First-principles data

Crystal & Space group & Functional & Energy of formation [eV per atom] & experimental value \\
\hline
trigonal Cl$_3$Cs$_2$I$_3$Th & P31m, No. 157 & r2SCAN & -2.0 & - \\
K2V2O5 & P4/mmm & r2SCAN+U & -2.2 & - \\
orthorhombic HfZr & Pnma, No. 62 & r2SCAN & 0.0 & - \\
Si(TeO3)2 & P21 & r2SCAN+rVV10 & -1.7 & - \\
rhombohedral F$_7$KW & R3m, No. 160 & PBE & -2.8 & - \\
trigonal Cl$_6$O$_3$Tb$_4$ & P$\bar{3}$1m, No. 162 & r2SCAN+rVV10 & -3.3 & - \\
rhombohedral Na$_3$VO$_4$·3H$_2$O & R3, No. 146 & r2SCAN+U+rVV10 & -1.7 & - \\
Ba3Ti2O7 & Fmm2 & r2SCAN & -3.3 & - \\
orthorhombic HfO$_8$Si$_2$Zr & Amm2, No. 38 & r2SCAN & -2.9 & - \\
cubic CdNTi$_3$ & Pm$\bar{3}$m, No. 221 & PBEsol & -0.9 & - \\
Mg2PdP & Fm-3m & r2SCAN & -0.4 & - \\
indium monotelluride-II & - & r2SCAN & -0.4 & InTe (I4/mcm): formation enthalpy -0.369 eV/atom (298.15 K, direct synthesis in a calorimetric bomb) \\
tetragonal C$_2$VW & P$\bar{4}$m2, No. 115 & PBEsol & 0.3 & - \\
TiMo3N3 & Pm-3m & r2SCAN & -0.8 & - \\
cubic LiMgPdSn & F$\bar{4}$3m, No. 216 & r2SCAN & -0.6 & - \\
YSeCl & Pmmn & vdW-DF-cx & -2.2 & - \\